Calculations on rhombohedral Ti2CBi (space group R-3m) with r2SCAN meta-GGA yield a mean Ti Bader volume of 10.3 Å^3, a mean C Bader volume of 14.9 Å^3 and a mean Bi Bader volume of 29.0 Å^3.
With r2SCAN+rVV10, we obtain for hexagonal CsNpTe2 (space group P63/mmc) a hole eff. mass (ab plane) of 0.61 mₑ and a hole effective mass along the c axis of 3.2 mₑ.
Calculations on a Mg substitutional on Sc in monoclinic ScAl3N4 (space group Cm) with DD-RSH-CAM yield a (+/0) donor level above the valence band of 0.43 eV, a donor ionization energy (+/0) of 5.21 eV, an acceptor ionization energy (0/−) of 1.50 eV and a (0/−) acceptor level below the conduction band of 4.14 eV.
Calculations on monoclinic SrAlSiN3 (space group P21) with r2SCAN meta-GGA yield an electron band mass of 0.86 mₑ.
With r2SCAN meta-GGA, we obtain for rhombohedral Sc4Rh2PdCu (space group R-3m) an average interband dielectric loss factor ε″ over the 800–2500 nm band of 30.
Calculations on Ta2O5 (space group C2/m) (-1% biaxial strain in the (100) plane) with r2SCAN meta-GGA yield an atomic volume of 17.3 Å³ per atom. Experimentally, unstrained Ta2O5 (Pmmm) has a volume of 12.73 Å³/atom (diffraction).
With r2SCAN meta-GGA, we obtain for tetragonal Pd5AuP (space group P4/mmm) a formation energy of -0.34 eV per atom.
With r2SCAN meta-GGA, we obtain for LaOBr (space group P4/nmm) a hole eff. mass (ab plane) of 1.8 mₑ and a hole effective mass along the c axis of 1.3 mₑ.
Calculations on tetragonal V2O5 (space group P42/mbc) with r2SCAN+rVV10 yield an atomic volume of 13.8 Å³ per atom. Experiment gives V2O5 (Pmmn) a volume of 12.65 Å³/atom (diffraction).
Calculations on orthorhombic Ba2Pd2Si (space group Fdd2) with r2SCAN meta-GGA yield a calculated band gap of 0.00 eV.
Calculations on tetragonal Ru4Rh5 (space group I4/mmm) with r2SCAN meta-GGA yield a unit cell dimension a of 8.049 Å, a c-axis lattice parameter of 3.788 Å, a ρ of 12.44 g/cm^3, an average nearest-neighbor distance of 2.626 Å and a smallest interatomic separation of 2.578 Å.
With r2SCAN meta-GGA, we obtain for PdCo3SiGe3 (space group Cm) (-0.8% biaxial strain in the (100) plane) an average DOS within approximately ±0.2 eV of the Fermi level of 0.506 states/eV per atom, a strain energy per atom of 1.056 meV atom⁻¹ and an avg. in-plane stress (+ = tension) of -1.659 GPa.